At the GGA-PBE level, NiTiTa2O8 in #35 shows a formation energy per atom of -2.52 eV per atom. According to PET-OMat-S+D3(BJ) (machine-learned potential), a 2D sheet of Cd2AsBr in #160 (3L) has a cleaving energy of 0.29 J/m². According to GGA-PBEsol, beta-cristobalite-type GeO2 in #122 has a lowest zone-centre optic mode frequency (negative when imaginary) of 140.3 cm^-1. According to r²SCAN+rVV10, Sn2P2S6 in #15 has a formation energy per atom of -0.41 eV per atom. According to GGA-PBEsol, γ-CuBr in #216 has a Poisson's ratio (Hill) of 0.394, a longitudinal wave speed cL in a polycrystal of 3.620 km/s, an isotropic aggregate VS of 1.515 km/s and an elastic Debye temperature θD of 182.6 K. Experimentally, CuBr (F-43m) has a longitudinal speed of sound of 3.33 km/s (single crystal, low temperature, resonant Brillouin scattering) and a Debye temperature of 207 K (300 K). According to GGA-PBEsol, rock-salt BaSe in #225 (P = 8 GPa) has an atomic volume of 30.6 Å³/atom. Experimentally, BaSe (Fm-3m) at ambient pressure has a volume of 35.94 Å³/atom (diffraction). According to HSE, BHS in #9 has a calculated band gap of 4.39 eV. According to r²SCAN, Li5Mg4Hg in P2/m has a formation energy per atom of -0.14 eV per atom. At the PBEsol+D3 level, tetragonal rutile SnO2 (ε_biax = -3% in the (001) plane, all other strains zero) shows a lowest zone-centre optic mode frequency (negative when imaginary) of -94.83 cm^-1. According to revPBE, MoGeSi(110) surface in #107 (t_film = 7.0 Å) has a workfunction of 4.22 eV. According to Boltzmann equation in PET-MAD, on a structure that the potential relaxed and DFT didn't, ullmannite-type IrSbSe in #198 (temperature: 300) has a directionally averaged lattice contribution to the thermal conductivity at room temperature (MLFF + BTE) of 17.52 W/m-K, a lattice thermal conductivity along the most conductive direction at room temperature from the Boltzmann transport equation with a machine-learned potential of 17.52 W/m-K, a lattice thermal conductivity along the least conductive direction at room temperature (BTE, machine-learned potential) of 17.52 W/m-K, a ratio of κL along the most conductive direction to that along the least conductive at room temperature (Boltzmann transport, ML interatomic potential) of 1.00, an isotropic average of κl at room temperature in the absence of isotopic disorder (MLFF-based Boltzmann transport calculation) of 17.82 W/m-K and a mean relative phonon linewidth at room temperature (BTE, machine-learning potential) of 0.3 %. According to GGA-PBE, BAlN2 in #115 (remark: doubtful) has a hole effective mass (harmonic mean over directions) of 0.715 m₀. At the r²SCAN+U level, RbCr2F6 in P4122 (remark: the magnetic order is undecided) shows a total magnetic moment per atom of 0.78 μB/atom. According to PET-OMAD-S (machine-learned potential), LiIO3 in #173 (remark: without LO-TO splitting) has a top zone-centre optical mode of 731 cm^-1. As measured, it has a highest zone-centre phonon of 848 cm⁻¹ (single crystal, E1 polar mode, Raman). According to optB86b-vdW, LiSnN in #186 has a calculated band gap of 1.02 eV. At the PET-OMat-S (machine-learned potential) level, RhPtIr2 in #123 (remark: doubtful: the cell is unstable against strain in DFT) shows an elastic stiffness constant C11 of 213.3 GPa, an elastic stiffness constant C12 of 357.9 GPa, an elastic stiffness constant C13 of 192.6 GPa, an elastic stiffness constant C33 of 547.9 GPa and an elastic stiffness constant C44 of 159.2 GPa. At the GGA-PBEsol level, TiAgCu2 in I-4m2 shows an atomic volume of 13.9 Å³/atom. According to GW (G0W0@PBE), Ga2PSb in P-4m2 has a calculated band gap of 0.57 eV. According to GGA-PBEsol, β-brass (CuZn) in #221 (ε_biax = +2% in the (111) plane, all other strains zero) has a mean density of states in a window of roughly ±0.2 eV centred on EF of 0.250 states/eV per atom, an avg. Fermi velocity vF of 13.27 10⁵ m/s, a Drude plasma energy ħω_p averaged over directions of 9.649 eV, an intraband plasma frequency ωp (E ∥ ab) of 9.640 eV, a Drude plasma frequency for light polarized along c of 9.669 eV and a directionally averaged resistivity–mean free path product of 7.145 10⁻¹⁶ Ω m². According to PBEsol, Reuss's bound at 300 K, skutterudite EuRu4P12 has a bulk modulus in the Reuss approximation at room temperature calculated with the PBEsol functional of 169.7 GPa. At the r²SCAN level, NaZnN in #194 shows an atomic volume of 13.5 Å³/atom. At the SCAN level, CsCl-type PdCa in #221 (remark: doubtful) shows an avg. Fermi velocity vF of 5.031 10⁵ m/s. At the r²SCAN+rVV10 level, CuAu-ordered Ga2SbAs in P-4m2 shows a total magnetic moment per atom of 0.00 μB/atom. At the r²SCAN level, Y2Rh3Si in #166 shows an atomic volume of 17.2 Å³/atom.